RbI (NaCl type, Fm-3m, Z = 4, powder, 300 K, X-ray diffraction) was studied experimentally, and its unit cell volume equals 396 Å³. As measured, NaNiF3 (Pnma, Z = 4, 293 K, diffraction) is found to have a unit cell volume of 228 Å³. As measured, Cr3Si (Cr3Si type (A15), Pm-3n, Z = 2) is found to have a unit cell volume of 94 Å³. H9C5N3 (P21/c, 68 atoms per cell, 213 K, diffraction) was studied experimentally, and its unit cell volume equals 542 Å³. KC3O2NH (Pnma, Z = 8, 293 K, diffraction) was studied experimentally, and its unit cell volume equals 783 Å³. Ta2VO6 (P42/mnm, 18 atoms per cell, diffraction) was studied experimentally, and its unit cell volume equals 199 Å³. Ti5Ge3 (D8_8, P63/mcm, Z = 2) was studied experimentally, and its unit cell volume equals 259 Å³. AgInTe2 (I-42d, Z = 4) was studied experimentally, and its unit cell volume equals 524 Å³. As measured, BiFeO3 (rhombohedrally distorted perovskite, R3c, hexagonal axes, 30 atoms per cell, hexagonal setting) is found to have a unit cell volume of 374 Å³. Ho2In (P63/mmc, 6 atoms per cell, diffraction) was studied experimentally, and its unit cell volume equals 163 Å³. Ge (diamond, Fd-3m, 8 atoms per cell, 290 K) was studied experimentally, and its unit cell volume equals 180 Å³. TaS2 (α, CdI2 type (C6), P-3m1, Z = 1, X-ray diffraction) was studied experimentally, and its unit cell volume equals 57 Å³. PbTiO3 (tetragonal perovskite, P4mm, 5 atoms per cell, 298 K) was studied experimentally, and its unit cell volume equals 63 Å³. Li2Ca (Fd-3m, Z = 8, diffraction) was studied experimentally, and its unit cell volume equals 695 Å³. As measured, Na4Mn2O5 (Fddd, 88 atoms per cell, diffraction) is found to have a unit cell volume of 1060 Å³. LaZn3As3 (Pnma, 28 atoms per cell) was studied experimentally, and its unit cell volume equals 600 Å³.